DFT results

Compound & Method & Electron-phonon mass enhancement parameter λ at the r2SCAN level & measured \\
\hline
B1 SSc & linear response in r2SCAN & 0.87 & electron–phonon coupling constant = 0.61 (rocksalt, ceramic, by McMillan's formula, specific heat with McMillan formula) \\